First-principles data

Task: estimate the r²SCAN result for Ba2Ga3Ge5 [P-4m2].
Answer: reflectance at 450 nm 61 %, reflectance at 550 nm 58 %, reflectance at 633 nm 58 % and reflectance at 650 nm 58 %

Q: What does HSE06+D3(BJ) give for C18H18Br2N2O2 [P-1] (remark: doubtful)?
A: The CBM effective mass is 2.44 mₑ.

Q: What does r²SCAN give for SrFeF5 [C2/c]?
A: The B0 is 68 GPa.

Q: What does r²SCAN give for the (001) surface of TaAu [P4/mmm]?
A: The E_surf is 2.22 J m-2.

Task: estimate the B3PW91 result for SiC2N4 [Pn-3m].
Answer: calculated electronic band gap 6.00 eV

Q: What does r²SCAN+U give for BiCu2O3 [C2/m]?
A: The Bi 6s contribution to N(EF) in states per eV per Bi atom is 0.001, the Bi 6p contribution to N(EF) in states per eV per Bi atom is 0.005, the Cu 3d contribution to N(EF) in states per eV per Cu atom is 0.062 and the O 2p contribution to N(EF) in states per eV per O atom is 0.024.

Q: What does r²SCAN give for dizirconium carbide [R-3m]?
A: The Im ε_inter at ħω = 3 eV is 8.7 and the Im ε_inter at ħω = 5 eV is 8.8.

Q: What does r²SCAN give for La2CuSn3 [Cm]?
A: The μ0M is 0.014 T and the spin polarisation P(EF) is -9 %.

Task: estimate the HSEsol result for MgNbCo2 [P4/mmm].
Answer: lowest optical phonon frequency at Γ (imaginary shown as negative) 174.9 cm^-1

Task: estimate the r²SCAN result for Tl substituting for Al in AuAl [Pnma] (25% Tl).
Answer: length of lattice vector a 6.501 Å, lattice parameter b 3.626 Å, c-axis lattice parameter 6.357 Å, average distance from the impurity site to the 8 nearest atoms 2.962 Å and volumetric strain based on volume per atom 8.487 %

Q: What does a hybrid's calculation of manganese's light (HSE06 ΔSCF on r²SCAN+U's structure, scaled to measurement) give for Li2Mg3Cl8 [C2/m]?
A: The emission energy Eem of Mn²⁺ is 1.871 eV.

Task: estimate the r²SCAN+rVV10 result for Fm-3m TiN(100) with a P63/mmc Zr(10-11) overlayer.
Answer: separation work 3.43 J m-2, closest atomic contact across the interface 2.20 Å and work function difference (Zr minus TiN) 1.27 eV

Task: estimate the r²SCAN result for BaPoO3 [R3c].
Answer: calculated Eg^dir 2.45 eV

Task: estimate the PBEsol result for a (101) slab of Nb5Ir4Rh [P4/mmm] (8.4 Å slab).
Answer: average DOS within approximately ±0.2 eV of the Fermi level 0.897 states/eV per atom

Task: estimate the r²SCAN+rVV10 result for C16H15Cl2NO2S [P-1].
Answer: hole mass mh at 24 degrees from [111] 39 mₑ

Q: What does r²SCAN give for a (102) slab of ordered Hf0.5Ti0.5Ru [P4/mmm]?
A: The E_surf is 2.63 J m-2.